With r²SCAN+rVV10, we obtain for AgSbF₆(110) on top of Ca₃PN(110) an ideal work of separation (W_sep) of 1.90 J m⁻² and a shortest interfacial contact distance of 2.24 Å. With DFT (r2SCAN), we obtain for Ba2PdO4 (Cmmm) a softest optical mode frequency at q = 0 (negative if unstable) of 65.97 1/cm. Calculations on Al₂GaN₃ (Cm, No. 8) with HSE06 with spin-orbit coupling where it matters, over all directions yield a CBM effective mass of 0.28 m_0. Calculations on Zr on the Tb site in Tb₂SiCl₂ (P3̄m1, No. 164) with hybrid DFT (HSE06) (remark: 4f levels left out) yield a trap level Et − Ev (0/1+) of 0.19 eV and a trap depth Ec − Et (0/1+) of 0.00 eV. With MACE-MPA-0 (machine-learned potential), we obtain for lithium zirconate (Li₂ZrO₃) (Cmmm, No. 65) a mean atomic volume of 11.2 A^3/atom. Calculations on Al₂Au₂Se₃Te (C2, No. 5) with PET-OMAD-S (machine-learned potential) yield a mean atomic volume of 24.8 A^3/atom. With DFT (PBEsol), we obtain for Ru₃Nb (I4/mmm, No. 139) an in-plane ρ0 × λ (⊥ c) of 5.589 10⁻¹⁶ Ω m², a bulk resistivity × MFP, c direction of 5.346 10⁻¹⁶ Ω m² and a ΔE relative to P63/mmc of 49.13 meV/atom. Calculations on magnesium cyanamide (MgCN₂) (R3̄m, No. 166) with DFT (r2SCAN) yield a volumetric mass density of 2.46 g/cm³, an E_compound − E_competing phases of -317 meV/atom and an E_coh per atom of 5.48 eV per atom. Calculations on Ga₅Ir₂La (Immm, No. 71) with DFT (r2SCAN) yield an optical dielectric constant (real part, 633 nm) of -1.3 and an imaginary part of the dielectric constant at a wavelength of 633 nm of 19. With DFT (r2SCAN), we obtain for CuSc₂Si₂ (C2/m, No. 12) an elastic tensor component C46 of 5.3 GPa. With DFT (PBEsol), we obtain for Nb₂Ti₂B₃ (R3̄m, No. 166) a DOS within ~0.2 eV of EF of 0.864 states/eV per atom. With DFT (LDA), we obtain for BiPdTe (P2₁3, No. 198) a DOS within ~0.4 eV of EF of 0.444 states/eV per atom. Calculations on 6H-SiC(0001) contacted by RhSn with DFT (r2SCAN) yield an interfacial energy per unit area (γ_int) of 1.37 J m⁻². Calculations on FeCoS₄ (P2/m, No. 10) with DFT (r2SCAN) yield a mean Bader atomic volume of cobalt of 9.5 Å3, a mean Bader atomic volume of iron of 9.3 Å3 and a mean Bader atomic volume of sulfur of 16.2 Å3. Calculations on Ba2SnTe3 (C2/c) with r²SCAN+rVV10 yield an elastic tensor component C11 of 69.1 GPa, an elastic tensor component C12 of 7.4 GPa, an elastic tensor component C13 of 25.4 GPa, an elastic tensor component C22 of 70.8 GPa, an elastic tensor component C23 of 6.5 GPa and an elastic tensor component C33 of 66.7 GPa. With DFT (r2SCAN), we obtain for InAlSe3 (Cc) a softest optical mode frequency at q = 0 (negative if unstable) of 47.88 1/cm. Calculations on BeMg3Te2S2 (Cm) with DFT (PBEsol) yield a B0 of 50 GPa. Calculations on a nanosheet of GeAsSe with BEEF-vdW yield a conduction band minimum below the vacuum level of 4.33 eV. Calculations on an Ag₄Lu(110) slab (I4/m, No. 87) (9.4 Å film) with DFT (PBEsol) yield a specific surface energy of 1.38 J m⁻². Experimentally, In3Tm (Pm-3m) has a volume of 23.53 Å³/atom (diffraction). With revPBE, we obtain for In₃Tm (Pm3̄m, No. 221) a mean atomic volume of 25.4 A^3/atom. With r²SCAN+rVV10 with HSE06 band edges, we obtain for the Ca₂SnO₄(111)/CuInS₂(101) interface a barrier height for holes going from Ca₂SnO₄ to CuInS₂ of -2.47 eV and a barrier height for electrons going from CuInS₂ to Ca₂SnO₄ of 0.81 eV. With DFT (PBEsol), we obtain for LaNiPdAs2 (I-4m2) (+1.5% biaxial strain in the (110) plane, other dimensions held) a softest optical mode frequency at q = 0 (negative if unstable) of -34.08 1/cm. With DFT (r2SCAN), we obtain for Al₅Ga₂ (C2/c, No. 15) a mean atomic volume of 16.6 A^3/atom. Calculations on PdAgCs₂O₄ (Amm2, No. 38) with DFT (r2SCAN) yield a principal EFG component Vzz at the Ag site of -4.93 ×10²¹ V/m² and an EFG asymmetry parameter η at the Ag site of 0.19.